Calculated properties

ordered Hf0.5Zr0.5O2 (Pm, #6) was studied in DFT (r2SCAN), where its ΔHf equals -3.7 eV per atom. Co2NiSrO6 (C2/m, #12) was studied in r²SCAN+U, where its ΔHf equals -1.6 eV per atom. Ba2Mn2SnAs4 (P-4m2) was studied in DFT (r2SCAN), where its ΔHf equals -0.9 eV per atom. AlBeB (P-62m, #189) was studied in DFT (PBE), where its ΔHf equals 0.0 eV per atom. Within r²SCAN+U, K3FeO4 (C2/c, #15) is found to have a ΔHf of -1.4 eV per atom. UAl4 (I4/mmm) (no spin) was studied in DFT (r2SCAN), where its ΔHf equals 0.1 eV per atom. When UAl4 (Imma) is measured, the formation enthalpy is -124.7 kJ/mol (298 K, adiabatic calorimetry). Fe2Cs3O3F3 (Cm, #8) was studied in r²SCAN+U, where its ΔHf equals -2.2 eV per atom. Fe2CuKO4 (C2/m, #12) was studied in DFT (r2SCAN), where its ΔHf equals -1.5 eV per atom.